Fr2CsTe2 in R-3m by r²SCAN+rVV10, harmonic → r2SCAN wavenumber of the lowest Γ-point optical phonon (negative when imaginary) 18 cm-1, max. phonon frequency at q = 0 (r2SCAN, without NAC) 175 cm-1, lowest cell-doubling phonon frequency (r2SCAN, negative if imaginary) 9 cm-1, largest imaginary phonon frequency (r2SCAN, given as negative, 0 if none) 0 cm-1, highest r2SCAN phonon frequency 175 cm-1, first moment of the normalized r2SCAN phonon density of states 54 cm-1
BaCd2P2 in P-3m1 by r²SCAN+rVV10 → calculated smallest direct band-gap energy E_g,dir 1.24 eV [lab value: band gap = 1.46 eV (powder, photoluminescence)]
thorium nitride bromide (ThNBr) in P4/nmm by r²SCAN+D4 → density 8.41 g/cm³, energy relative to competing phases -335 meV/atom
HfTi2CN2 in P3m1 by DFT-PBEsol → formation energy per atom -1.58 eV per atom
2H-molybdenum disulphide by r²SCAN+rVV10 → calculated band gap 1.04 eV
Hg2UO4 in R-3m by PBEsol, harmonic → PBEsol frequency of the lowest zone-center optical mode (imaginary given as negative) 21 cm-1, highest Γ-point phonon frequency without LO-TO splitting (PBEsol) 614 cm-1, lowest phonon frequency at cell-doubling q-points (PBEsol, negative if imaginary) -90 cm-1, largest imaginary phonon frequency from PBEsol (shown as negative, 0 if none) -105 cm-1, maximum lattice vibrational frequency at the PBEsol level 675 cm-1
rock-salt germanium monosulfide in Fm-3m by MACE-MPA-0 (machine-learned potential) → modulus of rigidity (Hill average) 32.21 GPa, E_VRH 83.94 GPa, elastic stiffness c11 156.3 GPa, elastic stiffness c12 28.43 GPa, elastic stiffness c44 19.58 GPa, polycrystalline Poisson's ratio ν (Hill average) 0.303
Ti5Sb3 in I4/mcm by DFT-r2SCAN (remark: the magnetic order is undecided) → largest atom-resolved magnetic moment 0.17 μB, magnetisation μ_0M 0.08 T, magnitude of the spin polarisation P at the Fermi energy 1 %, energy change from FM to the most stable non-FM ordering 1.3 meV per magnetic atom
ZrTi2 in P6/mmm, (10-10) slab, 8.1 Å thick by EAM (force field) → surface energy 1.42 J/m^2
ZrCd2 in I4/mmm, -3% biaxial strain in the (001) plane by DFT-PBEsol → lowest ω_opt(Γ) (< 0 if imaginary) 88.97 cm-1
EuOsB4 in Cmmm by DFT-r2SCAN → net magnetic moment μ 1.05 μ_B/atom
ferroelectric sodium nitrite, under biaxial strain of +1% in the (010) plane by DFT (LDA) → ΔE vs. the undeformed cell 0.489 meV/atom, average in-plane stress (tensile positive) 0.638 GPa
Cs2MgSiO4 in I-4 by DFT-r2SCAN → net magnetic moment μ 0.00 μ_B/atom
Cs2Te3 in Cmc21 by an independent-particle absorption spectrum (r²SCAN+rVV10, shifted to HSE06's gap) → optical birefringence at 589 nm 1.443, 589 nm refractive index 3.30, calculated optical absorption edge minus bandgap 0.10 eV
Rb2ScF5 in P4/mmm by DFT-r2SCAN → ε_p of occupied Rb states -7.03 eV
CsHI2Cl2 in C2/m by DFT-r2SCAN → r2SCAN electronic dielectric constant 3.50
InAl2PAs2 in P3m1, using the GaAl2PAs2 cell parameters by DFT-PBEsol → m_e* 0.32 mₑ
Y4RhC2O in P6_3/mmc, double counting: fixed, kelvin: 600 by PBEsol+DMFT at 600 K with a fixed double counting → spectral weight on magnetic ions normalised to the total at the poorer edge of the DMFT energy gap, assigned 0 if there is no gap or a broad band sets it 0.0 %
fluorite-type PtAl2 in Fm-3m by DFT-PBE → calculated band gap 0.00 eV [lab value: band gap = 0 eV (a metal, no gap)]
ZrGa2Al in I4/mmm by DFT-PBEsol → lowest principal resistivity ρ_min at 300 K (phonon scattering only) 8.66 uOhm cm, ρ_max/ρ_min over crystal directions 3.11, ρ_ph(77 K) from Ziman's resistivity formula 1.50 uOhm cm, phonon-limited TCR at 300 K 0.373 % per K, τ_Drude(300 K) 21.8 fs, plasma frequency (PBEsol) 4.48 eV
cubic STO by GW (G0W0@PBE) → calculated band gap 3.25 eV [lab value: band gap = 3.2 eV (cubic perovskite)]
vacancy-ordered double perovskite Cs2PtCl6 in Fm-3m, -0.75% biaxial strain in the (001) plane by DFT-PBEsol → static dielectric constant ε_0 5.5
NaNi2O4 in C2/m, spin polarisation off by DFT-r2SCAN → formation energy per atom -1.20 eV per atom
SrCa2MgSn2 in Pmn2_1 by vdW-DF-cx (remark: doubtful: it includes the strain energy of another functional's geometry) → formation energy per atom -0.56 eV per atom
rock-salt scandium bismuthide by PET-OMAD-S (machine-learned potential) (remark: without LO-TO splitting) → highest phonon wavenumber at q = 0 (without LO–TO splitting) 194 cm-1
CaHfF6 in P-31c by DFT-r2SCAN → density 4.27 g/cm³, cohesion energy 5.84 eV per atom
LiIn in Pm-3m by PBE+D3(BJ) → near-Fermi-level density of states (DOS, window half-width ≈ 0.2 eV) 0.287 states/eV per atom, ħω_p (directional average) 8.014 eV, (ρλ)_avg over directions 9.878 10⁻¹⁶ Ω m²
CrFeP in Pnma by DFT-PBE → maximum site-projected spin moment 2.050 μB
Lu(OH)Cl2 in P21/m by r²SCAN+D4 → exfoliation energy per unit area 11.9 meV/Å^2
lanthanum orthoferrite (LaFeO3) in Pm-3m by DFT-PBEsol → a 3.807 angstrom, density 7.303 g/cm³, nearest-neighbor distance averaged over all atoms 2.061 angstrom, minimum first-shell distance around Fe 1.904 angstrom, distance from Fe to its farthest first-shell neighbor 1.904 angstrom [lab value: LaFeO3 (orthorhombic perovskite, Pbnm, Pnma): density = 6.705 g/cm³ (powder, XRD Rietveld refinement)]
sodium cadmium phosphate (NaCdPO4) in Pnma by r²SCAN+rVV10 (remark: without LO-TO splitting) → highest phonon wavenumber at q = 0 (without LO–TO splitting) 1114 cm-1
Zn2AuGe in F-43m by DFT-PBEsol → lowest ω_opt(Γ) (< 0 if imaginary) 65.47 cm-1